HSEsol gives sodium chlorate in P2₁3, #198 an isotropic shear modulus of 15.3 GPa, an isotropic Young's modulus of 38.8 GPa, an isotropic Poisson's ratio of 0.270, an elastic constant C11 of 54.0 GPa, an elastic constant C12 of 15.2 GPa and an elastic constant C13 of 15.2 GPa. Experimentally, it has a shear modulus of 13.8 GPa (cubic, 298 K, Hill average of single-crystal constants, ultrasonic pulse), a Poisson's ratio of 0.271 (cubic, 298 K, Hill average of single-crystal constants, ultrasonic pulse), a C11 of 48.97 GPa (298 K, ultrasonic pulse superposition) and a C12 of 14.2 GPa (cubic, single crystal, 298 K).

PBE0 gives triiron silicide in Fm-3m, #225 an isotropic shear modulus of 83.9 GPa, an isotropic Young's modulus of 205 GPa and an isotropic Poisson's ratio of 0.223. In experiments on it, the shear modulus is 88 GPa (experimental value quoted from Rausch and Kayser) and the Young's modulus is 203.07 GPa.

RPBE gives chalcopyrite zinc germanium diphosphide in I-42d, #122 an isotropic shear modulus of 47.1 GPa, an isotropic Young's modulus of 115 GPa, an isotropic Poisson's ratio of 0.219, an elastic constant C11 of 112 GPa, an elastic constant C12 of 44.9 GPa and an elastic constant C13 of 46.7 GPa.

rVV10 predicts that elemental silicon has an isotropic shear modulus of 63.2 GPa, an isotropic Young's modulus of 152 GPa, an isotropic Poisson's ratio of 0.204, an elastic constant C11 of 150 GPa, an elastic constant C12 of 53.7 GPa and an elastic constant C13 of 53.7 GPa. Measurements on it find a shear modulus of 64.5 GPa, a Young's modulus of 161 GPa (polycrystal), a Poisson's ratio of 0.23 (polycrystal), a C11 of 166 GPa (single crystal, 300 K), a C12 of 63.9 GPa (diamond, single crystal, pure) and a C13 of 67.4 GPa (single crystal, sample axes, axes 1 and 2 not cube axes, laser ultrasonics group velocity).

revPBE gives rutile GeO2 in P42/mnm an isotropic shear modulus of 118 GPa, an isotropic Young's modulus of 293 GPa, an isotropic Poisson's ratio of 0.239, an elastic constant C11 of 239 GPa, an elastic constant C12 of 121 GPa and an elastic constant C13 of 144 GPa. In the lab, it shows a shear modulus of 150.8 GPa (rutile structure, 298 K, isotropic average), a Young's modulus of 378 GPa (tetragonal, isotropic average), a Poisson's ratio of 0.26 (tetragonal, isotropic average), a C11 of 337.2 GPa (single crystal, ultrasonics), a C12 of 188.2 GPa (rutile structure, 298 K) and a C13 of 187.4 GPa (single crystal, ultrasonics).

DFT-r2SCAN predicts that inyoite (CaB₃O₃(OH)₅·4H₂O) has an isotropic shear modulus of 13.7 GPa, an isotropic Young's modulus of 35.6 GPa, an isotropic Poisson's ratio of 0.302, an elastic constant C11 of 56.0 GPa, an elastic constant C12 of 15.6 GPa and an elastic constant C13 of 20.7 GPa.